Calculated properties

ScYAl2O6 (space group No. 123); r²SCAN; harmonic mean of the directional hole effective masses: 0.713 m_0
ordered AlP0.5As0.5 (space group No. 115), -1% biaxial strain in the (001) plane; WC; harmonic mean of the directional hole effective masses: 0.284 m_0
MgPbSe2 (space group No. 166); GGA-PBE; harmonic mean of the directional hole effective masses: 0.258 m_0
ordered Mo0.25W0.75S2 (space group No. 44), -0.8% biaxial strain in the (001) plane; optB88-vdW; harmonic mean of the directional hole effective masses: 0.629 m_0
ordered Sn0.5Si0.5O2 (space group No. 141); GGA-PBE; harmonic mean of the directional hole effective masses: 2.512 m_0
tetragonal potassium antimony hexafluoride (space group No. 132); revTPSS (remark: doubtful); harmonic mean of the directional hole effective masses: 6.512 m_0
BeZnSeTe (space group No. 156); GGA-PBEsol; harmonic mean of the directional hole effective masses: 0.322 m_0; VRH shear modulus G: 33.83 GPa; isotropic Young's modulus in the Voigt–Reuss–Hill (VRH) scheme: 86.13 GPa; c11: 110.8 GPa; c12: 42.13 GPa
lithium fluoride (space group No. 225), +0.5% uniaxial strain along [001]; GGA-PBEsol (remark: doubtful); harmonic mean of the directional hole effective masses: 2.298 m_0
Zn4SSe2Te (space group Pmm2), +2% uniaxial strain along [100], other dimensions held; GGA-PBE; harmonic mean of the directional hole effective masses: 0.244 m_0
SnPbO2 (space group Cm); DFT-LDA; harmonic mean of the directional hole effective masses: 1.264 m_0
Pb2SnSSe2 (space group No. 107); LAK; harmonic mean of the directional hole effective masses: 0.178 m_0
B4 zinc monoxide, +1.6% biaxial strain in the (0001) plane; GLLB-SC; harmonic mean of the directional hole effective masses: 0.691 m_0; vs experiment: unstrained ZnO (wurtzite, P63mc): hole mass = 0.59 m_e
Pb2TiSnO6 (space group I4mm), +0.8% biaxial strain in the (001) plane; r²SCAN; harmonic mean of the directional hole effective masses: 0.677 m_0; energy difference ΔE with respect to the unstrained lattice: 1.235 meV atom⁻¹; average in-plane normal stress (+ tensile, − compressive): 2.151 GPa
AlBP2 (space group No. 156), -0.5% biaxial strain in the (11-20) plane; GGA-PBE; harmonic mean of the directional hole effective masses: 0.415 m_0; energy difference ΔE with respect to the unstrained lattice: 0.697 meV atom⁻¹; average in-plane normal stress (+ tensile, − compressive): -1.345 GPa
wurtzite GeC (space group P63mc), at 4.5 GPa; WC; harmonic mean of the directional hole effective masses: 0.464 m_0
In2AlN3 (space group No. 156), on the lattice of Ga2AlN3; AM05; harmonic mean of the directional hole effective masses: 0.374 m_0
ordered Mg0.75Zn0.25F2 (space group No. 71); GGA-PBEsol (remark: doubtful); harmonic mean of the directional hole effective masses: 2.088 m_0
Ga2ScN3 (space group No. 119); TASK; harmonic mean of the directional hole effective masses: 0.752 m_0
Y3AlN4 (space group No. 6); r2SCAN+D3(BJ); harmonic mean of the directional hole effective masses: 0.798 m_0
Pb2OF2 (space group No. 12), on the lattice of Sn2OF2; r2SCAN+rVV10 (remark: doubtful); harmonic mean of the directional hole effective masses: 1.010 m_0
CdSnSiGeO7 (space group P1), -2.4% uniaxial strain along [010]; r²SCAN (remark: doubtful); harmonic mean of the directional hole effective masses: 2.119 m_0
LiPN2 (space group I-42d), at 10 GPa; r²SCAN; harmonic mean of the directional hole effective masses: 1.231 m_0
ordered In0.75Ga0.25N (space group No. 166); r²SCAN (remark: doubtful); harmonic mean of the directional hole effective masses: 0.612 m_0
YInN2 (space group P-4m2); DFT-LDA; harmonic mean of the directional hole effective masses: 0.952 m_0
BGaP2 (space group No. 115); PBE+D3(BJ); harmonic mean of the directional hole effective masses: 0.248 m_0
RbN3 (space group P4/mmm), at 8 GPa; DFT-LDA (remark: doubtful); harmonic mean of the directional hole effective masses: 1.628 m_0
calcium carbodiimide (space group No. 166), +0.8% biaxial strain in the (0001) plane; GGA-PBEsol; harmonic mean of the directional hole effective masses: 0.827 m_0; VRH shear modulus G: 19.60 GPa; isotropic Young's modulus in the Voigt–Reuss–Hill (VRH) scheme: 53.89 GPa; c11: 99.81 GPa; c12: 35.55 GPa
zinc-blende gallium monophosphide (space group No. 216); GGA-PBEsol; harmonic mean of the directional hole effective masses: 0.207 m_0; VRH shear modulus G: 53.54 GPa; isotropic Young's modulus in the Voigt–Reuss–Hill (VRH) scheme: 132.9 GPa; c11: 135.5 GPa; c12: 60.45 GPa; vs experiment: hole mass = 0.6 m_e (single value), shear modulus = 55.3 GPa (isotropic average of measured elastic constants), Young's modulus = 142 GPa, C11 = 141.2 GPa (zincblende, single crystal, 300 K, n-type, 1-8e16 cm-3), C12 = 62.53 GPa (zincblende, single crystal, 300 K, n-type, 1-8e16 cm-3)
HfPtS2Se2 (space group Pm); r2SCAN+D3(BJ); harmonic mean of the directional hole effective masses: 1.034 m_0
rock-salt NaF (space group Fm-3m), -2% uniaxial strain along [110]; PBE+D3; harmonic mean of the directional hole effective masses: 2.369 m_0; energy difference ΔE with respect to the unstrained lattice: 1.086 meV atom⁻¹; uniaxial normal stress (compression negative): -1.380 GPa
ordered Ga0.5Al0.5Sb (space group No. 122); DFT-LDA; harmonic mean of the directional hole effective masses: 0.087 m_0
normal spinel magnesium aluminium oxide; r²SCAN; harmonic mean of the directional hole effective masses: 2.616 m_0